DFT results

r2SCAN gives YCrPaO$_{6}$ in P312 a distance to the next valence band of its spin of 0.05 eV.
r2SCAN gives Sr$_{2}$Zn$_{3}$GaGe$_{4}$ in P$\bar{4}$m2 a bulk modulus of 63 GPa.
r2SCAN gives Mg2Ni3Zn in P63/mmc a permittivity at 633 nm (ε1) of -11 and a permittivity at 633 nm (ε2) of 17.
Measurements on unstrained ZnO (P63mc) find a volume of 11.90 Å³/atom (298 K, diffraction). rigid-ion Morse (force field) gives rock-salt zinc oxide in Fm$\bar{3}$m (+0.5% uniaxial strain along [001]) a volume of 9.1 Å³ per atom.
r2SCAN predicts that BiZrO$_{4}$ in P$\bar{1}$ has an electronic permittivity of 5.70, an ionic permittivity of 23.7, a refractive index of 2.39, a birefringence of 0.107, a reflectance below the gap of 0.168 and an electronic polarisability of 11.6 Å³ per formula unit.
r2SCAN gives Ce2UTaN6 in P21/c an electrons per atom (filled shells, Ce 5d) of 1.4, a band centre from the Fermi level (filled shells, Ce 5d) of -3.53 eV, an electrons per atom (filled shells, Ce 4f) of 1.0, a band centre from the Fermi level (filled shells, Ce 4f) of -1.21 eV, an electrons per atom (filled shells, U 6d) of 1.8 and a band centre from the Fermi level (filled shells, U 6d) of -4.13 eV.
r2SCAN gives Zr$_{2}$Nb$_{2}$Ge$_{3}$ in C2/m (+2.25% biaxial strain in the (001) plane, other dimensions held) a mean distance to the nearest neighbour of 2.722 Å, a shortest distance from Ge to its first shell of neighbours of 2.662 Å and a longest distance from Ge to its first shell of neighbours of 3.039 Å.
r2SCAN predicts that HfNbNiGe$_{2}$ in C2/m has an interband ε2 (0.5 eV) of 47, an interband ε2 (0.75 eV) of 31, an interband ε2 (1 eV) of 28, an interband ε2 (1.25 eV) of 27, an interband ε2 (1.5 eV) of 24 and an interband ε2 (2 eV) of 21.